| formula | space group | system | method | remark | result | observed |
|---|---|---|---|---|---|---|
| AgInLaY | #216 | - | r2SCAN | - | reflectance (450 nm) 54 %; reflectance (550 nm) 49 %; reflectance (633 nm) 49 %; reflectance (650 nm) 49 % | - |
| MgSi₂ | #166 | - | r2SCAN | - | absorption of a small sphere in water (400 to 700 nm) 6.6 μm²/μm³; absorption of a small sphere in water (700 to 1350 nm) 6.9 μm²/μm³ | - |
| NbTe₃ | #11 | - | r2SCAN+rVV10 | - | states at the Fermi level 0.35 per eV per atom | - |
| FeLa₂LiO₆ | #148 | ε_[0001] = -1.5%, uniaxial | PBEsol+SOC | not the ground state | magnetic moment 0.3 μB per atom | - |
| AlMg₄Pt₅ | #123 | - | r2SCAN | - | field gradient Vzz (Al) -0.32 ×10²¹ V/m²; field gradient's asymmetry (Al) 0.00; quadrupole coupling size (Al) 1.15 MHz; highest NQR line (Al) 0.344 MHz | - |
| Cs2CuF8 | C2/m | - | r2SCAN | - | mean Bader charge (Cs) 0.95 e; mean Bader charge (Cu) 1.82 e; mean Bader charge (F) -0.46 e | - |
| IrB2 | C2/m | - | r2SCAN | - | magnetic moment 0.0 μB per atom | - |
| MoRh₃Zn₂ | #123 | - | r2SCAN | metallic, and in good metals electrons carry most of the heat | bulk over shear modulus 2.34; longitudinal sound speed 5.68 km/s; transverse sound speed 2.96 km/s; mean sound speed 3.32 km/s; Debye temperature 412 K; minimum lattice thermal conductivity 1.1 W/(m K) | - |
| Mg₂NiO₄ | #74 | temperature: 300 K | r2SCAN+U | - | frequency below which heat is carried (50%) 97 cm-1; frequency below which heat is carried (90%) 239 cm-1 | - |
| IrPt₂Ti | #123 | - | SCAN | - | volume 14 Å³ per atom | - |
| C₂LiN₄Sc | #60 | - | r2SCAN | - | electrons per atom (filled shells, Sc 3d) 1.3; band centre from the valence band top (filled shells, Sc 3d) -3.82 eV; electrons per atom (filled shells, C 2p) 1.9; band centre from the valence band top (filled shells, C 2p) -4.90 eV; electrons per atom (filled shells, N 2p) 4.0; band centre from the valence band top (filled shells, N 2p) -3.47 eV | - |
| Cd₂GeP₄Si | #82 | Hᵢ defect | HSE06 | - | transition level above valence band (+1/-1) 1.40 eV; transition level below conduction band (+1/-1) 0.68 eV | - |
| Au3Sb | Cmcm | - | r2SCAN | - | absorption of a small sphere in water (400 to 700 nm) 15 μm²/μm³; absorption of a small sphere in water (700 to 1350 nm) 3.4 μm²/μm³ | - |
| CoFe₂P₂Ru | #26 | - | r2SCAN | - | computed band gap 0.0 eV | - |
| Au₃Ba₂BiIn₄ | #115 | - | r2SCAN | - | field gradient Vzz (Ba) -4.05 ×10²¹ V/m²; field gradient's asymmetry (Ba) 0.56; quadrupole coupling size (Ba) 23.1 MHz; highest NQR line (Ba) 12.1 MHz; field gradient Vzz (Bi) -42.8 ×10²¹ V/m²; field gradient's asymmetry (Bi) 0.00 | - |
| La₂O₂Te | #164 | - | HSE06 | - | volume 22 Å³ per atom | La2O2Te (I4/mmm): volume = 22.13 Å³/atom (diffraction) |
| ClErS | #59 | - | r2SCAN+rVV10 | 4f levels left out | exfoliation energy 14.7 meV/Å²; exfoliation energy 51 meV/atom; layer ionisation energy 7.13 eV; layer electron affinity 3.67 eV; layer thickness between outermost nuclei 5.77 Å | - |
| Cs2Ba2(CO3)3 | I213 | - | r2SCAN | - | energy above hull 0.0 meV/atom; cohesive energy 5.60 eV/atom; density 4.30 g/cm³ | - |
| Fm-3m VN(100) on Fd-3m ZnAl2O4(100) | - | - | r2SCAN+rVV10 | - | shortest distance across 1.86 Å; interface dipole -2.19 eV | - |
| zircon-type YAsO4 | I41/amd | - | r2SCAN | - | mean phonon frequency (Y) 193 cm-1; mean phonon frequency (As) 340 cm-1; mean phonon frequency (O) 460 cm-1 | - |
| a-In₂O₃-SiO₂-SnO₂ (17.2 mol% SiO₂ and 10.3 mol% SnO₂, balance In₂O₃) | - | - | r2SCAN+rVV10 | a learned potential made the glass | electronic dielectric constant 4.19; static dielectric constant 15.2 | - |
| CsN₂Pa | #166 | - | r2SCAN | - | field gradient Vzz (N) 2.02 ×10²¹ V/m²; field gradient's asymmetry (N) 0.00; quadrupole coupling size (N) 0.998 MHz; highest NQR line (N) 0.748 MHz | - |
| CdHgSeTe | #160 | electron carriers | r2SCAN + SOC | The undoped crystal's own electrons and holes change the coefficient by 10 μV/K or more up to 10¹⁸ per cm³ at 300 K, up to 10¹⁹ at 600 K and up to 10¹⁹ at 900 K, and the second set's often at heavier doping and lower temperature too. Those values hang on the overlap, and on giving electrons and holes the same relaxation time. r2SCAN can close a real gap. HSE06 gives these bands a gap of 0.10 eV | highest power factor over relaxation time (300 K) 0.84 ×10¹⁰ W/(m K² s); highest power factor over relaxation time (600 K) 2.4 ×10¹⁰ W/(m K² s); highest power factor over relaxation time (900 K) 4.9 ×10¹⁰ W/(m K² s) | - |
| CMo₂P | #194 | - | HSE06 | - | density of states within about 0.2 eV of the Fermi level 0.570 states/eV per atom | - |
| BaO₃Si | #19 | (100) face, top layer SiO, then Ba₂O₄, from the bulk band edges | HSE06 | - | surface electron affinity 0.6 eV | - |
| rock-salt BaSe | #225 | - | PBE0 | - | bulk modulus 38 GPa | bulk modulus = 43.4 GPa |
| Ba₃Bi₂Na₃P | #157 | neutral Pᵢ defect, supercell of 27 atoms | r2SCAN | - | largest shift of a host atom 0.433 Å | - |
| At₂Ce₂Pb | #164 | - | r2SCAN+rVV10 shifted to the HSE06 gap | - | refractive index at 589 nm (across c) 2.17; refractive index at 589 nm (along c) 2.79 | - |
| CoFeGaZr | #216 | - | r2SCAN | - | volume 13 Å³ per atom | - |
| CoDyIn₅ | #123 | - | r2SCAN | - | mean phonon frequency (Dy) 104 cm-1; mean phonon frequency (Co) 169 cm-1; mean phonon frequency (In) 109 cm-1 | - |
| Na₄OI₂(001) with a HfN(100) overlayer | - | - | r2SCAN+rVV10 | this method failed a lab check: work of separation | work of separation 0.44 J/m² | - |
| AlFe₂Ta | #123 | Si(Al) defect, substituted fraction x = 1/8 | r2SCAN+rVV10 | doubtful: the moment doesn't fit the electron count, so bands are partly filled on this k-mesh | computed gap between filled and empty levels 0.000 eV | - |